{"formula": "RhPd15Cu4", "sg": "P4/mmm", "xc": "r2SCAN meta-GGA", "energy above the hull (EAH) [meV per atom]": 17, "cohesive energy per atom [eV atom⁻¹]": 4.16, "density of states at the Fermi level [per eV per atom]": 1.06, "band value of the electronic specific heat coefficient [mJ/(mol K²)]": 50.0, "crystal density [g/cm^3]": 11.37}
{"formula": "Ba2EuTe3", "sg": "P-3m1", "xc": "r2SCAN+rVV10", "energy above the hull (EAH) [meV per atom]": 15, "cohesive energy per atom [eV atom⁻¹]": 4.45, "density of states at the Fermi level [per eV per atom]": 0.13, "band value of the electronic specific heat coefficient [mJ/(mol K²)]": 1.86, "crystal density [g/cm^3]": 5.57, "DFT+SOC formation energy [eV atom⁻¹]": -2.045}
{"formula": "NbPt", "sg": "P4/mmm", "xc": "PET-OMAD-S (machine-learned potential)", "lowest q = 0 optical phonon frequency ν_opt (minus sign if imaginary) [cm⁻¹]": 134.1, "average linear thermal expansion coefficient at room temperature [×10⁻⁶ K⁻¹]": 10.42, "linear thermal expansion coefficient perpendicular to the c axis at room temperature [×10⁻⁶ K⁻¹]": 10.82, "linear expansion coefficient α∥c at room temperature [×10⁻⁶ K⁻¹]": 9.605, "thermodynamic Grüneisen parameter γth at room temperature": 2.731, "molar heat capacity at constant pressure and 300 K [J/(mol K)]": 48.92}
{"formula": "CoFe₄IrSi₂", "sg": "P-4m2", "xc": "r2SCAN meta-GGA", "energy above the hull (EAH) [meV per atom]": 22, "cohesive energy per atom [eV atom⁻¹]": 5.32, "density of states at the Fermi level [per eV per atom]": 0.40, "band value of the electronic specific heat coefficient [mJ/(mol K²)]": 7.60, "crystal density [g/cm^3]": 9.58, "DFT+SOC formation energy [eV atom⁻¹]": -0.339}
{"formula": "AlCLaY₂", "sg": "P4/mmm", "xc": "r2SCAN meta-GGA", "energy above the hull (EAH) [meV per atom]": 56, "cohesive energy per atom [eV atom⁻¹]": 5.08, "density of states at the Fermi level [per eV per atom]": 0.29, "band value of the electronic specific heat coefficient [mJ/(mol K²)]": 3.45, "crystal density [g/cm^3]": 4.70}
{"formula": "AlGa₂Gd₃Ge₂Ir", "sg": "Amm2", "xc": "r2SCAN meta-GGA", "energy above the hull (EAH) [meV per atom]": 9, "cohesive energy per atom [eV atom⁻¹]": 4.91, "density of states at the Fermi level [per eV per atom]": 0.23, "band value of the electronic specific heat coefficient [mJ/(mol K²)]": 4.77, "crystal density [g/cm^3]": 8.99, "DFT+SOC formation energy [eV atom⁻¹]": -0.884}
{"formula": "HgMn₄PaS₈", "sg": "R3m", "xc": "r2SCAN meta-GGA", "energy above the hull (EAH) [meV per atom]": 33, "cohesive energy per atom [eV atom⁻¹]": 4.19, "density of states at the Fermi level [per eV per atom]": 0.30, "band value of the electronic specific heat coefficient [mJ/(mol K²)]": 9.8, "crystal density [g/cm^3]": 5.02, "DFT+SOC formation energy [eV atom⁻¹]": -1.094}
{"formula": "GeMg₂Rh₄Sn", "sg": "P4/mmm", "xc": "r2SCAN meta-GGA", "energy above the hull (EAH) [meV per atom]": 9, "cohesive energy per atom [eV atom⁻¹]": 4.68, "density of states at the Fermi level [per eV per atom]": 0.39, "band value of the electronic specific heat coefficient [mJ/(mol K²)]": 7.28, "crystal density [g/cm^3]": 9.21, "DFT+SOC formation energy [eV atom⁻¹]": -0.640}
{"formula": "La3Al2", "sg": "P4/mbm", "xc": "r2SCAN meta-GGA", "energy above the hull (EAH) [meV per atom]": 75, "cohesive energy per atom [eV atom⁻¹]": 4.10, "density of states at the Fermi level [per eV per atom]": 0.97, "band value of the electronic specific heat coefficient [mJ/(mol K²)]": 11.40, "crystal density [g/cm^3]": 4.95}
{"formula": "Cr₄GeSiW₂", "sg": "P4/mmm", "xc": "PBEsol+DMFT", "electronic specific-heat coefficient γ [mJ/(mol K²)]": 37.760}
{"formula": "Ag₄Ga₂In₅", "sg": "P-1", "xc": "r2SCAN meta-GGA", "energy above the hull (EAH) [meV per atom]": 74, "cohesive energy per atom [eV atom⁻¹]": 2.63, "density of states at the Fermi level [per eV per atom]": 0.34, "band value of the electronic specific heat coefficient [mJ/(mol K²)]": 8.9, "crystal density [g/cm^3]": 8.20}
{"formula": "SeTe₃Ti", "sg": "Ama2", "case": "using the HfTe₃Se cell parameters", "xc": "PBEsol+DMFT", "electronic specific-heat coefficient γ [mJ/(mol K²)]": 4.235}
{"formula": "Mo2Co3Ag", "sg": "P-6m2", "case": "on the lattice of Mo2Co3Ni", "xc": "PBEsol+DMFT", "electronic specific-heat coefficient γ [mJ/(mol K²)]": 22.716}
{"formula": "Fe₂NiW", "sg": "P4/mmm", "xc": "PBEsol+DMFT", "electronic specific-heat coefficient γ [mJ/(mol K²)]": 22.256}
{"formula": "Mg14AgSn", "sg": "P4/mmm", "xc": "r2SCAN meta-GGA", "energy above the hull (EAH) [meV per atom]": 52, "cohesive energy per atom [eV atom⁻¹]": 1.91, "density of states at the Fermi level [per eV per atom]": 0.39, "band value of the electronic specific heat coefficient [mJ/(mol K²)]": 14.6, "crystal density [g/cm^3]": 2.68, "DFT+SOC formation energy [eV atom⁻¹]": -0.031}
{"formula": "olivine-type beryllium aluminum oxide (BeAl2O4)", "xc": "a learned potential, quasi-harmonic to first order, at constant pressure, without any electrons' part, on a structure that the potential relaxed and DFT didn't", "molar heat capacity Cp at room temperature using a machine-learning force field [J/(mol K)]": 104.3, "experiment": "heat capacity 106.5 J/(mol K) (chrysoberyl, 273 to 373 K)"}
{"formula": "RhTi₂", "sg": "I4/mmm", "xc": "PBEsol+DMFT", "electronic specific-heat coefficient γ [mJ/(mol K²)]": 3.684, "experiment": "RhTi2 (phase not stated): Sommerfeld coefficient 4.74 mJ/(mol K²) (low-temperature specific heat)"}
{"formula": "SRO (SrRuO3)", "sg": "P6₃mc", "case": "at p = 15 GPa", "xc": "PBEsol+DMFT", "electronic specific-heat coefficient γ [mJ/(mol K²)]": 19.120, "experiment": "SrRuO3 (Pnma): Sommerfeld coefficient 30 mJ/(mol K²) (from 1 to 7 K, by relaxation calorimetry, on a polycrystal)"}
{"formula": "CoInNbNi", "sg": "F-43m", "xc": "r2SCAN meta-GGA", "energy above the hull (EAH) [meV per atom]": 55, "cohesive energy per atom [eV atom⁻¹]": 4.69, "density of states at the Fermi level [per eV per atom]": 0.58, "band value of the electronic specific heat coefficient [mJ/(mol K²)]": 5.44, "crystal density [g/cm^3]": 9.23}
{"formula": "BaInMg₂Pt", "sg": "I4mm", "xc": "r2SCAN meta-GGA", "energy above the hull (EAH) [meV per atom]": 113, "cohesive energy per atom [eV atom⁻¹]": 3.27, "density of states at the Fermi level [per eV per atom]": 0.68, "band value of the electronic specific heat coefficient [mJ/(mol K²)]": 8.00, "crystal density [g/cm^3]": 6.28, "DFT+SOC formation energy [eV atom⁻¹]": -0.546}
{"formula": "AgCoCu₂", "sg": "R3m", "xc": "PBEsol+DMFT", "electronic specific-heat coefficient γ [mJ/(mol K²)]": 56.36}
{"formula": "CMo₃P₂", "sg": "R32", "xc": "DFT (PBEsol)", "average linear thermal expansion coefficient at room temperature [×10⁻⁶ K⁻¹]": 5.237, "thermodynamic Grüneisen parameter γth at room temperature": 1.561, "molar heat capacity at constant pressure and 300 K [J/(mol K)]": 124.68, "third-law entropy at 298.15 K [J/(mol K)]": 115.74}
{"formula": "AgAuCaSc", "sg": "P4mm", "xc": "r2SCAN meta-GGA", "energy above the hull (EAH) [meV per atom]": 27, "cohesive energy per atom [eV atom⁻¹]": 3.66, "density of states at the Fermi level [per eV per atom]": 0.70, "band value of the electronic specific heat coefficient [mJ/(mol K²)]": 6.64, "crystal density [g/cm^3]": 7.40, "DFT+SOC formation energy [eV atom⁻¹]": -0.580}
{"formula": "Ti2MoSi6", "sg": "C222", "xc": "r2SCAN meta-GGA", "energy above the hull (EAH) [meV per atom]": 12, "cohesive energy per atom [eV atom⁻¹]": 5.29, "density of states at the Fermi level [per eV per atom]": 0.26, "band value of the electronic specific heat coefficient [mJ/(mol K²)]": 5.58, "crystal density [g/cm^3]": 4.85}